First-principles data

Task: estimate the MACE-MPA-0 (machine-learned potential) result for PdSnZr in Pnma (remark: doubtful: it relaxed to a cell whose proportions differ from the given one's by over 8%).
Answer: cell volume per atom 19.2 Å3/atom
Experimentally, PdSnZr (F-43m) has a volume of 21.05 Å³/atom (diffraction).

Task: estimate the r²SCAN result for Ca2NBr in R-3m (at 300 K).
Answer: κL ∥ a (within one 100 nm grain) 5.1 W/m·K, lattice contribution to the thermal conductivity along b within one grain of size 100 nm 5.1 W/m·K and intragrain lattice thermal conductivity along c for a grain size of 100 nm 2.2 W/m·K

Q: What does r²SCAN give for Al₃La₃Si in Imm2?
A: The net magnetic moment μ is 0.16 μ_B/atom.

Q: What does r²SCAN+rVV10 give for cadmium telluride in P6₄22?
A: The electron effective mass mn* (density of states) is 0.076 m_e, the CB effective density of states at 300 K is 5.2e+17 cm^-3, the energy distance from the lowest conduction band to the next is 2.16 eV, the hole eff. mass is 0.34 m_e, the hole DOS mass mdh is 0.36 m_e and the VB effective density of states at 300 K is 5.4e+18 cm^-3.
In experiments on CdTe (zincblende, F-43m), the hole mass is 0.66 m_e.

Q: What does r²SCAN give for MgY₅Zn₄ in P4/mmm (remark: metallic, and in good metals electrons carry most of the heat)?
A: The ratio of bulk to shear moduli (K/G) is 1.78, the compressional wave velocity is 4.47 km/s, the shear-wave speed cs is 2.53 km/s, the average sound velocity is 2.82 km/s, the Debye characteristic temperature is 292 K and the glass limit of κ_lat is 0.64 W/m·K.

Q: What does r²SCAN with HSE06 band edges give for TiSi₂ in contact with InAlP₂ (001) (remark: this method failed a lab check: a barrier's change between two contacts on one III–V crystal; this method failed a lab check: a barrier's change between two nitrides or other such compounds on Si or Ge)?
A: The φBn is 0.94 eV and the φBp is 1.29 eV.

Q: What does r²SCAN+rVV10 give for In₇Se₁₀ in R32?
A: The ΔE_hull is 10 meV/atom, the cohesive energy per atom is 3.34 eV atom⁻¹ and the density ρ is 5.28 g/cm^3.

Q: What does r²SCAN give for AlAu₆Cu in Cmmm?
A: The average Cu Bader charge is 0.40 e, the average Au Bader charge is -0.38 e and the average Al Bader charge is 1.91 e.